DFT results

crystal, symmetry, case, functional, remark, result, measured
K3Mg2PaSe6, C2/m, -, r²SCAN+rVV10, -, Vzz at the Mg nucleus 0.078 ×10²¹ V/m²; magnesium electric field gradient (EFG) asymmetry parameter 0.29; size of the Mg NMR quadrupolar coupling CQ 0.377 MHz; frequency of the uppermost Mg NQR line 0.111 MHz; Vzz at the Pa nucleus 8.03 ×10²¹ V/m²; protactinium electric field gradient (EFG) asymmetry parameter 0.00, -
TbAgPb, "P6₃mc, #186", p-type transport, r²SCAN + spin-orbit coupling, "The undoped crystal's own electrons and holes change the coefficient by 10 μV/K or more up to 10²⁰ per cm³ at 300 K, up to 10²⁰ at 600 K and up to 10²¹ at 900 K, and the second set's often at heavier doping and lower temperature too. Those values, of which some even have their sign reversed, hang on the overlap, and on giving electrons and holes the same relaxation time. r2SCAN can close a real gap. In the DFT code and without spin-orbit coupling, HSE06 gives these bands no gap", maximum PF/τ at 300 K 0.60 ×10¹⁰ W/(m K² s); maximum PF/τ at 600 K 2.2 ×10¹⁰ W/(m K² s); maximum PF/τ at 900 K 3.6 ×10¹⁰ W/(m K² s), -
"cubic GaAs(100)/cubic CuBr(100), lattice match 2", -, -, r²SCAN+rVV10 with HSE06 band edges, not checked against measurements, band offset VBM(GaAs) − VBM(CuBr) 0.11 eV; band offset CBM(GaAs) − CBM(CuBr) -0.77 eV, "the interface of GaAs with CuBr: valence band offset = 0.85 eV (in size, photoemission), conduction band offset = 0.74 eV (in size, photoemission)"
Mg₂CdZnO₄, "P4̄m2, #115", -, optPBE-vdW, -, "c33 133.1 GPa; c44 52.37 GPa; νH 0.358; speed of sound (longitudinal, polycrystalline) 5.938 km/s; S-wave velocity of the polycrystalline material 2.792 km/s; Debye temperature ΘD from the average sound velocity 394.4 K", -
Ti₂AlC MAX phase, "P6₃/mmc, #194", "hafnium on the titanium site, 1 out of 16", r²SCAN+SOC, -, average DOS within approximately ±0.4 eV of the Fermi level 0.362 states/eV per atom, -
Tm₃Mg₂Al (112̄0) surface, "P3̄m1, #164", -, r2SCAN, -, surface energy γ 1.1 J/m2, -
C₆H₂F₄O₂, "P2₁/c, #14", pressure: 3 GPa, HSE06+D3, -, a-axis length 6.268 Å; b-axis lattice constant 4.451 Å; unit-cell parameter c 9.741 Å; volumetric mass density 2.317 g/cm^3; nearest-neighbor distance averaged over all atoms 1.239 Å; d_min(C–first shell) 1.337 Å, -
Sr2GaRuO6, C2/m, -, r²SCAN shifted to the HSE06 gap, -, calculated blueshift of the absorption onset from the bandgap 0.52 eV; direct absorption onset at α = 10 μm⁻¹ 2.96 eV; direct optical absorption coefficient α at λ = 589 nm 0.00 per μm; ideal solar cell efficiency for a 0.5 μm thick absorber with direct absorption only 7.3 %, -
a-C₀.₇₄H₀.₂₆ (density 2.630 g/cm³), -, -, r²SCAN+rVV10, a learned potential made the glass; the glass is under strong stress; this method failed its lab check; its conductivities tend to be low, AF thermal conductivity at 300 K 1.76 W/(m·K); α(300 K) 0.897 mm²/s, -
MgTa2O6, P321, -, r2SCAN, -, root-mean-square displacement of Mg along one axis at 298 K 0.069 Å; root-mean-square displacement of Ta along one axis at 298 K 0.054 Å; root-mean-square displacement of O along one axis at 298 K 0.069 Å, -
Sr₃Mg₂In, "P3̄m1, #164", -, r2SCAN, -, V/N 35 Å³/atom, -
AgSnSe, P21/c, -, r²SCAN+rVV10, -, "plasma frequency 2.95 eV; vF,rms 7.21 ×10⁵ m/s; ρλ 42.3 ×10⁻¹⁶ Ω m²; ωp,min 1.34 eV; largest intraband plasma frequency 4.23 eV; resistivity scaling figure of merit ρλ for the best axis 21.4 ×10⁻¹⁶ Ω m²", -
KAg2MnCl8, P-1, -, HSE06, -, calculated smallest valence-to-conduction band separation at the same k-point 1.29 eV, -
MgPd6Pt5, Cmmm, -, r2SCAN, -, Pd 4d partial density of states at the Fermi level per eV per Pd atom 1.28; Pt 5d partial density of states at the Fermi level per eV per Pt atom 1.20, -
amorphous Sb22Se78, -, -, r²SCAN+rVV10, -, harmonic specific heat at 100 K 0.213 kJ/(kg K); harmonic specific heat at 150 K 0.245 kJ/(kg K); harmonic specific heat at 200 K 0.259 kJ/(kg K); harmonic specific heat at 250 K 0.267 kJ/(kg K); harmonic specific heat at 300 K 0.271 kJ/(kg K); harmonic specific heat at 400 K 0.276 kJ/(kg K), -
Ta₅Si₂C₇, "R3m, #160", at the lattice parameters of Ge₅Si₂C₇, TM, -, calculated energy gap 0.0 eV, -
ZnAl₂TeSe₃, "P1, #1", T = 600 K, r²SCAN+rVV10, -, median mean free path of heat-carrying phonons 52 nm; κ-weighted median phonon speed 2.3 km/s; median phonon scattering time for heat-carrying modes 20 ps, -
Li2ReSe3, R-3c, -, MACE-MPA-0 (machine-learned potential), without LO-TO splitting, top zone-centre optical mode 370 1/cm, -
W₂SSe₃, "Pmm2, #25", "phosphorus on the selenium site (site 1 of 3), 1 out of 12", r²SCAN+D3(BJ), -, calculated widest DOS gap near the Fermi level EF 0.570 eV; calculated highest occupied to lowest unoccupied eigenvalue gap 0.000 eV, -
W2Fe3Co, P63/mmc, -, r2SCAN, -, average Bader volume of W 16.0 Å³; average Bader volume of Fe 10.9 Å³; average Bader volume of Co 11.4 Å³, -
CaAg₃Au₂, "Imm2, #44", -, LDA, -, average DOS within approximately ±0.4 eV of the Fermi level 0.377 states/eV per atom, -
Rh₂CoPtAl₄, "R3̄m, #166", biaxially strained by +1% in the (0001) plane, HISS, -, average DOS within approximately ±0.2 eV of the Fermi level 0.137 states/eV per atom; spin polarization near the Fermi level 27.51 %; maximum spin magnetic moment on a single atom 1.697 μ_B, -
RbScO₂, "P6₃/mmc, #194", pressure: 3 GPa, r²SCAN+D3(BJ)-ATM, -, calculated energy gap 4.0 eV, -
SrCa₅Bi₆, "P2/m, #10", -, r²SCAN+rVV10, -, formation enthalpy -0.9 eV atom⁻¹, -
NaCu₃F₇, "C2/c, #15", -, r²SCAN+U, -, largest atom-resolved magnetic moment 0.80 μ_B; magnetisation μ0M 0.00 T; ferromagnetic stabilization energy relative to the lowest competing magnetic order -18 meV per magnetic atom, -
KAlO₂, "P4₁2₁2, #92", -, PET-MAD-S 1.6 (machine-learned potential), -, V/N 15 Å³/atom, KAlO2 (Pbca): volume = 14.35 Å³/atom (diffraction)
BaCuSeF, P4/nmm, F vacancy, r²SCAN with HSE06 band edges, -, (+/0) CTL above the VBM 1.67 eV; (+/0) CTL below the CBM 0.88 eV, -
CsRbTeSe₃, "C2/m, #12", -, r²SCAN+rVV10, -, V/N 41 Å³/atom, -
Na₂Li(NH₂)₃, "P4₂/m, #84", "hydrogen monovacancy, Wyck. 8k, x/a = 0.24, y/b = 0.31, z/c = 0.43", HSE06, -, (0/-) CTL above the VBM 2.23 eV; (0/-) CTL below the CBM 1.76 eV, -
RbSmS2, R-3m, -, r²SCAN+rVV10, 4f levels left out, pressure coefficient of the band gap dE_g/dP -43.2 meV/GPa; calculated change in band gap per unit volumetric strain 2.01 eV; calculated dE_g^dir/d ln V 2.30 eV; inverse volume compressibility 46.6 GPa, -
Ba₂LaInO₅, "Cmc2₁, #36", p-type transport, HSE06 + spin-orbit coupling, -, maximum PF/τ at 300 K 7.3 ×10¹⁰ W/(m K² s); maximum PF/τ at 600 K 11 ×10¹⁰ W/(m K² s); maximum PF/τ at 900 K 14 ×10¹⁰ W/(m K² s), -
tetragonal SrWO₄(101)/hexagonal WS₂(0001), -, -, r²SCAN+rVV10, -, work per unit area to separate the interface into two free surfaces 0.318 J/m2; shortest distance across the interface 2.84 Å; potential step due to the interface dipole -0.122 eV, -